Calculated properties

Formula & Symmetry & System & Method & Remark & Result & experimental value \\
\hline
HgCd$_{2}$SeTe$_{2}$ & Imm2 & - & optB88-vdW & - & E$_{form}$ -0.32 eV/atom & - \\
amorphous Si55Ge19Nb15Ga11 oxide & - & - & r2SCAN+rVV10 & a learned potential made the glass & high-frequency dielectric constant 2.58; static dielectric constant (electronic + ionic) 5.79 & - \\
Ni$_{2}$AgO$_{4}$ & R-3m & - & r2SCAN+U & - & average Ag Bader charge 0.93 e; average Ni Bader charge 1.44 e; average O Bader charge -0.95 e & - \\
Al$_{2}$Sc$_{5}$Sb & I4/mcm & - & DFT (r2SCAN) & - & Sc 3d partial density of states at the Fermi level per eV per Sc atom 0.95; Al 3p partial density of states at the Fermi level per eV per Al atom 0.20; Sb 5s partial density of states at the Fermi level per eV per Sb atom 0.011; Sb 5p partial density of states at the Fermi level per eV per Sb atom 0.042 & - \\
YbP$_{5}$O$_{14}$ & C2/c & - & r2SCAN shifted to the HSE06 gap & - & refractive index along a* (λ = 589 nm) 1.53; refractive index n along [010] at λ = 589 nm 1.54; refractive index n$_{c}$ at 589 nm 1.56 & - \\
BaP8 & P-1 & - & r2SCAN shifted to the HSE06 gap & - & long-wavelength refractive index 3.13; electronic dielectric constant 9.79; n at 589 nm 3.78; Δn (long-wavelength limit) 0.233; double refraction for 589 nm light 0.449; direct-transition absorption onset at α = 1 × 10⁴ cm⁻¹ 1.85 eV & - \\
TaLi$_{3}$O$_{4}$ & P2/c & neutral vacancy on the lithium sublattice (site 6 of 6), 48-site supercell & hybrid DFT (HSE06) & - & calculated width of the largest electronic gap close to E$_{F}$ 5.234 eV; calculated HOMO-LUMO gap 0.000 eV; total spin moment per cell 1 Bohr magnetons; max. atomic spin moment m$_{s}$ 0.220 Bohr magnetons & undoped TaLi3O4 (alloy, Fm-3m): band gap = 4.65 eV \\
ordered Hf$_{0.5}$Zr$_{0.5}$O$_{2}$ & Pc & defect pair of magnesium on the hafnium site and lanthanum on the hafnium site, ordered alloy phase & hybrid DFT (HSE06) & the host may rearrange around La_Hf–Mg_Hf(+2); the host may rearrange around La_Hf(+1); the host may rearrange around Mg_Hf(+1); a lower state of Mg_Hf(+1) may be missing & E$_{b}$ for $\mathrm{La_{Hf}}^{1+}$ + $\mathrm{Mg_{Hf}}^{1+}$ -> ($\mathrm{La_{Hf}}$–$\mathrm{Mg_{Hf}}$)$^{2+}$ (isolated defects minus complex) 0.95 eV & - \\
Pb$_{3}$P$_{2}$S$_{8}$ & P2$_{1}$3 & - & hybrid DFT (HSE06) & - & calculated E$_{g}$^dir 3.03 eV; calculated E$_{g}$ (with SOC) 2.55 eV; calculated lowest direct energy gap with spin–orbit effects 2.59 eV & smallest direct gap = 2.6 eV (cubic), band gap = 2.4 eV (cubic, indirect) \\
zincblende GaSb & - & manganese on the gallium site & r2SCAN+rVV10 with HSE06 band edges & - & (0/1-) level relative to the valence band maximum 0.12 eV; (0/1-) level's depth below the conduction band minimum 0.76 eV & - \\
Ni$_{6}$Y$_{2}$SiB & R-3m & - & DFT (r2SCAN) & - & modulus of rigidity (G) 50.3 GPa; Young modulus 136 GPa; Poisson's ratio (μ) 0.35; mass density 6.85 g/cm^3; bulk modulus (K) 151 GPa; universal anisotropy factor A$_{U}$ 1.2 & - \\
MgSrS$_{2}$O$_{8}$ & R-3 & - & G0W0+BSE & - & ground-state direct-exciton binding energy 1.241 eV; optical gap (lowest bright exciton) 8.577 eV; 589 nm refractive index with excitonic contributions included 1.648 & - \\
Sn$_{2}$NiLa & Cmcm & - & DFT (r2SCAN) & - & E$_{form}$ -0.69 eV/atom & - \\
TiMg$_{3}$SrN$_{4}$ & I4$_{1}$/a & aluminum on the titanium site, Δμ at the growth limit of lowest defect ΔH$_{f}$ & r2SCAN with HSE06 band edges & further charges may be stable & E$_{f}$(q = 0, E$_{F}$ = E$_{VBM}$) 1.16 eV; E$_{f}$(q = -1, E$_{F}$ = E$_{VBM}$) 1.81 eV & - \\
YB2 & I4/mmm & - & hybrid DFT (HSE06) & without LO-TO splitting & highest Γ-point phonon frequency 1138 1/cm & - \\
RhRuYAs$_{2}$ & I-4m2 & - & PET-MAD-S 1.6 (machine-learned potential) & without LO-TO splitting & highest Γ-point phonon frequency 264 1/cm & - \\
KBr·H2O & Pmma & - & r2SCAN+rVV10 & - & electron occupation of the 4p subshell per bromine atom 5.7; mean energy of the filled bromine 4p states measured from the valence band edge -0.36 eV & - \\
In$_{4}$Rh$_{2}$Y$_{5}$ & Pbam & - & DFT (r2SCAN) & - & resistivity–mean free path product along the worst axis 40.3 ×10⁻¹⁶ Ω m² & - \\
Zr$_{2}$O$_{9}$P$_{2}$ & Cmce & - & DFT (r2SCAN) & - & frequency of the highest polar LO mode 1288 1/cm & - \\
ordered CdGe$_{0.5}$Si$_{0.5}$P$_{2}$ & I-4 & pressure: 3 GPa & DFT-PBEsol & - & lowest optical phonon frequency at Γ (imaginary shown as negative) 57.13 1/cm & - \\
K$_{2}$PbSe$_{2}$O$_{8}$ & R-3m & - & r2SCAN shifted to the HSE06 gap & - & long-wavelength refractive index 1.79; electronic dielectric constant 3.21; n at 589 nm 1.82; Δn (long-wavelength limit) 0.004; double refraction for 589 nm light 0.002; Abbe number V$_{d}$ 41 & - \\
ZnBi$_{4}$O$_{9}$ & P2/c & - & r2SCAN shifted to the HSE06 gap & - & long-wavelength refractive index 2.38; electronic dielectric constant 5.68; n at 589 nm 2.63; Δn (long-wavelength limit) 0.095; double refraction for 589 nm light 0.169; direct-transition absorption onset at α = 1 × 10⁴ cm⁻¹ 2.39 eV & - \\
hexagonal BN(0001) on AlSb(110) & - & - & r2SCAN+rVV10 with HSE06 band edges & - & valence band offset (BN relative to AlSb) -1.72 eV; conduction band offset (BN relative to AlSb) 2.25 eV & - \\
Ta$_{3}$PuTl$_{2}$O$_{12}$ & R-3m & - & DFT (r2SCAN) & - & conduction-band effective mass 1.80 m_0 & - \\